Compound	Space group	System	Theory	Remark	Result	observed
Zr5Sn2C3	R-3m	-	DFT-r2SCAN	-	product of resistivity and electron mean free path along the least favourable axis 40.9 ×10⁻¹⁶ Ω m²	-
CrBrI2	Amm2, orthorhombic	-	rVV10	not the ground state; doubtful	electron effective mass m* 0.70 m₀	-
Cs3Ag2PbCl9	P-3m1	-	r²SCAN+rVV10	-	Cs 5p orbital occupancy per atom 6.0; DOS-weighted average of E − EF over occupied Cs 5p states -7.10 eV; Ag 4d orbital occupancy per atom 9.6; DOS-weighted average of E − EF over occupied Ag 4d states -3.16 eV; Pb 6s orbital occupancy per atom 1.7; DOS-weighted average of E − EF over occupied Pb 6s states -7.04 eV	-
CuZnSb2	P-3m1	-	DFT-r2SCAN	-	principal EFG component Vzz at the Cu site -0.07 ×10²¹ V/m²; asymmetry parameter η of the Cu EFG tensor 0.00; magnitude of e²qQ/h at the Cu site 0.363 MHz; position of the highest-frequency peak in the copper NQR spectrum 0.181 MHz; principal EFG component Vzz at the Zn site -1.83 ×10²¹ V/m²; asymmetry parameter η of the Zn EFG tensor 0.00	-
CaAs2O6	P-31m	interstitial Ca	r²SCAN with HSE06 band edges	further charges may be stable	transition level ε(0/+2) measured from the VBM 3.87 eV; transition level ε(0/+2) measured down from the CBM 1.84 eV	-
Li6SbN(311) surface	Cmme, orthorhombic	-	r²SCAN+rVV10	-	surface energy 0.5 J m-2	-
VCoSi on 6H-SiC(000-1)	-	-	r²SCAN with HSE06 band edges	this method failed its lab check	ΦBn 1.06 eV; ΦBp 1.85 eV	-
CuPdSr2P2	P-6m2, hexagonal	-	DFT-r2SCAN	-	dip position in the reflection spectrum 720 nm; reflectivity at the dip 23 %	-
SnV2Ti	Ama2, orthorhombic	on the lattice of TiNb2Sn	DFT-PBEsol	-	average DOS within approximately ±0.2 eV of the Fermi level 1.716 states/eV per atom; electron spin polarization in an energy window around EF -18.96 %; largest atomic spin magnetic moment 0.488 Bohr magnetons	-
CNSOF5	P-1, triclinic	-	r²SCAN+rVV10	-	formation energy from the elements -1.3 eV per atom	-
CoMoTi2	Fm-3m, cubic	-	DFT-r2SCAN	-	modulus of rigidity 75.2 GPa; Young's modulus of elasticity 197 GPa; Poisson ratio 0.31; volumetric mass density 7.34 g/cm^3; bulk modulus 171 GPa; AU 0.48	-
ZnPt6Mo	P4/mmm, tetragonal	-	DFT-r2SCAN	-	elastic stiffness C11 358 GPa; elastic stiffness C12 205 GPa; elastic stiffness C13 207 GPa; elastic stiffness C33 345 GPa; elastic stiffness C44 116 GPa; elastic stiffness C66 121 GPa	-
hexagonal lanthanum oxide	-	defect pair of a hafnium dopant on a lanthanum site and a germanium dopant on a lanthanum site	DFT-HSE06	the host may rearrange around Ge_La–Hf_La(-2)	metastable transition level ε(-2/-1) measured from the VBM 4.23 eV; metastable transition level ε(-2/-1) measured down from the CBM 1.08 eV	-
Nb5ScC3	C2/m, monoclinic	-	DFT-r2SCAN	-	unscreened plasma frequency 2.82 eV; root mean square (RMS) electron velocity on the Fermi surface 3.31 ×10⁵ m/s; electrical resistivity times electron MFP 22.3 ×10⁻¹⁶ Ω m²; lowest free-carrier plasma energy 2.17 eV; highest plasma frequency ωp in any direction 3.11 eV; resistivity–mean free path product along the best axis 18.7 ×10⁻¹⁶ Ω m²	-
half-Heusler SnAuMg	F-43m, cubic	-	r²SCAN+rVV10	-	volumetric mass density 8.56 g/cm^3; decomposition energy (negative if stable) -68 meV atom⁻¹; cohesive energy (E_coh) 3.46 eV per atom; density of states at the Fermi energy 0.33 per eV per atom	-
C14H21NO3Si	P-1	-	r²SCAN+rVV10 shifted to the HSE06 gap	-	long-wavelength index of refraction 1.70; high-frequency relative permittivity 2.88; optical constant n at 589 nm 1.75; long-wavelength Δn 0.252; birefringence at a wavelength of 589 nm 0.313; reciprocal dispersive power 18	-
AlCsSiO4	Pna2_1, orthorhombic	at 300 K	DFT-r2SCAN	-	cubic anharmonic force as a percentage of the harmonic force at classical thermal displacements 14	-
Pd6NiAg	P4/mmm	+1% uniaxial strain along [001]	PBEsol+DMFT	-	largest local d moment surviving at long times in the paramagnet 0.863 Bohr magnetons; highest instantaneous on-site magnetic moment of the d electrons 1.049 Bohr magnetons	-
AlCuFe metallic glass (atomic ratio Al:Cu:Fe = 62.5:25:12.5)	-	-	DFT-r2SCAN	a learned potential made the glass; some cells are partly ordered	cv (harmonic, 100 K) 0.309 J/(g K); cv (harmonic, 150 K) 0.431 J/(g K); cv (harmonic, 200 K) 0.500 J/(g K); cv (harmonic, 250 K) 0.539 J/(g K); cv (harmonic, 300 K) 0.564 J/(g K); cv (harmonic, 400 K) 0.590 J/(g K)	-
ZnCrO5P	C2/c, monoclinic	-	DFT-HSE06	-	high-frequency relative permittivity 3.39; refractive index 1.84; birefringence Δn 0.145; normal-incidence reflectance below the band gap 0.088; electronic polarizability volume 9.53 Å³ per formula unit	-
YCuAl	P-62m	-	DFT-r2SCAN	-	absorptive part of the interband relative permittivity at 3 eV 13; absorptive part of the interband relative permittivity at 5 eV 7.5	-
Co6La12Si	Im-3, cubic	-	DFT-r2SCAN	-	magnitude of e²qQ/h at the Co site 36.5 MHz; position of the highest-frequency peak in the cobalt NQR spectrum 7.82 MHz; principal EFG component Vzz at the Si site -0.17 ×10²¹ V/m²; asymmetry parameter η of the Si EFG tensor 0.28	-
PtMoSi	Pnma, orthorhombic	-	DFT-r2SCAN	-	principal EFG component Vzz at the Mo site -8.47 ×10²¹ V/m²; asymmetry parameter η of the Mo EFG tensor 0.40; magnitude of e²qQ/h at the Mo site 4.51 MHz; position of the highest-frequency peak in the molybdenum NQR spectrum 1.31 MHz; principal EFG component Vzz at the Si site -1.30 ×10²¹ V/m²	-
NaVBr6	F-43m	-	rSCAN	-	average volume per atom 32 Å^3/atom	-
K4IO6	R-3c, rhombohedral	-	DFT-HSE06	-	size of the largest magnetic moment inside any oxygen atomic sphere 0.16 Bohr magnetons	-
ZrSe2I2	C2/m, monoclinic	+2% biaxial strain in the (001) plane, other dimensions held	optB88-vdW	-	computed band gap 1.1 eV	-
CaVSeO6	P-31c	-	DFT-r2SCAN	-	electron effective mass m* 6.40 m₀	-
MnBr2F8	P-1, triclinic	-	r²SCAN+rVV10	-	magnetic moment at the Mn site 3.11 Bohr magnetons; magnetic moment at the Br site 0.09 Bohr magnetons	-
SnSrSi3O9	P-6c2, hexagonal	nitrogen dopant on an oxygen site, site 6k at 0.42 0.29 0.25	r²SCAN with HSE06 band edges	further charges may be stable	number of unpaired electrons in the 0 charge state 1; number of unpaired electrons in the -1 charge state 0.00	-
Sc6CoRu	I4/mmm	-	DFT-r2SCAN	-	average on-site plus induced spin moment μs per Co 3.24 Bohr magnetons	-
titanium oxybromide	Pmmn, orthorhombic	-	DFT-r2SCAN	-	average volume per atom 19 Å^3/atom	volume = 18.77 Å³/atom (diffraction)
CaAu8Ga2	C2/m	-	DFT-r2SCAN	-	D(EF) 0.25 per eV per atom	-